* RbN3 (P4/mmm), at 8 GPa: DFT-LDA average volume per atom 14.7 Å³ per atom
* Ca1 Cu2 O2 (I41/amd): HSE06 hybrid DFT average volume per atom 13.3 Å³ per atom
* F3 Li1 Zn1 (Pnma): r2SCAN meta-GGA average volume per atom 10.2 Å³ per atom
* sulvanite-type Cu3NbTe4: r²SCAN+rVV10 average volume per atom 25.7 Å³ per atom
* Ba1 Cu1 Se3 Y1 (P21/m): HSEsol average volume per atom 26.3 Å³ per atom
* Zn4Cd4S4Se3Te (Pm): r²SCAN+D4 average volume per atom 24.4 Å³ per atom
* C1 Sc2 (P-3m1): r2SCAN meta-GGA average volume per atom 18.0 Å³ per atom
* rock salt TiC (Fm-3m): DFT-LDA average volume per atom 9.7 Å³ per atom [measured: volume = 10.13 Å³/atom (diffraction)]
* B1 HfC: DFT-LDA average volume per atom 12.0 Å³ per atom
* Hf2SnN MAX phase (P63/mmc): DFT (PBE) average volume per atom 16.9 Å³ per atom
* F2 O2 Re1 Sr1 (Pc): r2SCAN meta-GGA average volume per atom 13.8 Å³ per atom
* Mo2P3 (P63/mmc): r2SCAN meta-GGA average volume per atom 15.8 Å³ per atom
* I1 Se1 Ta1 (P63mc): r²SCAN+rVV10 average volume per atom 24.3 Å³ per atom
* C2 Hf1 Ta1 (P-3m1): DFT (PBE) average volume per atom 12.4 Å³ per atom
* Al5 Ni2 Y12 (Immm), spin-restricted: r2SCAN meta-GGA average volume per atom 26.6 Å³ per atom
* ZrSiC2 (R3m): DFT-LDA average volume per atom 12.9 Å³ per atom
* Cs3 F16 Ti4 (C2/m): r2SCAN meta-GGA average volume per atom 18.7 Å³ per atom
* As1 Cr1 In2 Te3 (R3m): r2SCAN meta-GGA average volume per atom 30.7 Å³ per atom
* Fe1 Mo2 Na1 O8 (C2/m): r²SCAN+U average volume per atom 14.5 Å³ per atom
* Sr(OH)F (Cm): r²SCAN+rVV10 average volume per atom 12.2 Å³ per atom
* Ba1 Be3 O4 (P-62c): r2SCAN meta-GGA average volume per atom 10.8 Å³ per atom
* ThB12 (Fm-3m), at 2.5 GPa: vdW-DF-cx average volume per atom 8.3 Å³ per atom
* Na2 O3 Pb2 (R3c): r2SCAN meta-GGA average volume per atom 18.9 Å³ per atom
* TaWC2 (P-6m2): BLYP average volume per atom 11.4 Å³ per atom